{"compound": "A15 Fe", "space_group": "Pm-3n", "method": "r2SCAN", "remark": "metallic, and in good metals electrons carry most of the heat", "electronic contribution to the thermal conductivity (WF law, PBEsol, 300 K) [W/m-K]": 24, "bulk-to-shear modulus ratio": 2.32, "P-wave velocity VP [km s⁻¹]": 5.83, "shear sound velocity [km s⁻¹]": 3.05, "average sound velocity [km s⁻¹]": 3.41, "Debye temperature θD [K]": 444, "minimum lattice thermal conductivity [W/m-K]": 1.3, "experimental value": "Fe (Im-3m): longitudinal speed of sound 5.85 km/s (293 K, isotropic solid), transverse speed of sound 3200 m/s, mean speed of sound 3.488 km/s (Debye velocity from nuclear resonant inelastic x-ray scattering), Debye temperature 453 K (calorimetric, fitted to heat capacity curve)"}
{"compound": "YZn3Si", "space_group": "I4mm", "method": "r2SCAN", "remark": "metallic, and in good metals electrons carry most of the heat", "κe (Wiedemann–Franz, 300 K) [W/m-K]": 51, "bulk-to-shear modulus ratio": 1.43, "P-wave velocity VP [km s⁻¹]": 5.48, "shear sound velocity [km s⁻¹]": 3.30, "average sound velocity [km s⁻¹]": 3.65, "Debye temperature θD [K]": 421, "minimum lattice thermal conductivity [W/m-K]": 1.0}
{"compound": "Fe8Ni", "space_group": "I4/mmm", "method": "r2SCAN", "remark": "metallic, and in good metals electrons carry most of the heat", "electronic contribution to the thermal conductivity (WF law, PBEsol, 300 K) [W/m-K]": 76, "bulk-to-shear modulus ratio": 2.25, "P-wave velocity VP [km s⁻¹]": 6.07, "shear sound velocity [km s⁻¹]": 3.20, "average sound velocity [km s⁻¹]": 3.58, "Debye temperature θD [K]": 471, "minimum lattice thermal conductivity [W/m-K]": 1.4}
{"compound": "SrHfPd2", "space_group": "P4/mmm", "method": "r2SCAN", "remark": "metallic, and in good metals electrons carry most of the heat", "κe (Wiedemann–Franz, 300 K) [W/m-K]": 46, "bulk-to-shear modulus ratio": 2.50, "P-wave velocity VP [km s⁻¹]": 3.71, "shear sound velocity [km s⁻¹]": 1.89, "average sound velocity [km s⁻¹]": 2.12, "Debye temperature θD [K]": 227, "minimum lattice thermal conductivity [W/m-K]": 0.54}